Computed values

compound & space group & case & functional & result & experiment \\
\hline
SrZn3O4 & Pm-3m & - & HISS+SOC & computed direct gap Eg,dir 2.627 eV & - \\
InGa2AsSb2 & Cm, No. 8 & (010) face, 8.6 Å film & HSE & computed direct gap Eg,dir 1.496 eV & - \\
ordered In0.5Ga0.5P0.5As0.5 & Pm, No. 6 & - & B3LYP & computed direct gap Eg,dir 1.302 eV & - \\
ZnTe & F-43m & -0.5% biaxial strain in the (001) plane & r2SCAN+D3(BJ)+SOC & computed direct gap Eg,dir 1.617 eV & unstrained ZnTe (cubic, F-43m): band gap 2.2 eV (298 K) \\
TiSn2O6 & P-31m, No. 162 & on the lattice of ZrSn2O6 & DSH & computed direct gap Eg,dir 4.551 eV & - \\
Ta2O5 & Pmmn, No. 59 & - & HSE03 & computed direct gap Eg,dir 4.284 eV & Ta2O5 (Amm2): band gap 4.0 eV (powder, diffuse reflectance) \\
MgAl2O4 spinel & Fd-3m & +1.2% uniaxial strain along [111] & RS-DDH & computed direct gap Eg,dir 8.668 eV & - \\
KPF6 & R-3 & (11-20) surface, 7.3 Å film & HSE12s & computed direct gap Eg,dir 10.42 eV & - \\
SOCl2 & P21/m, No. 11 & at 2 GPa & LDA & computed direct gap Eg,dir 3.294 eV & - \\
HgN3 & P21/c & at 1 GPa & r2SCAN+D4 & computed direct gap Eg,dir 2.865 eV & - \\
Ge7S5SeTe & R3m, No. 160 & - & HSE & computed direct gap Eg,dir 0.887 eV; hole effective mass mh* harmonically averaged over directions 0.529 m₀ & - \\
CaSnAs2O8 & C2/m, No. 12 & on the lattice of CaSnP2O8 & HSE & computed direct gap Eg,dir 4.808 eV & - \\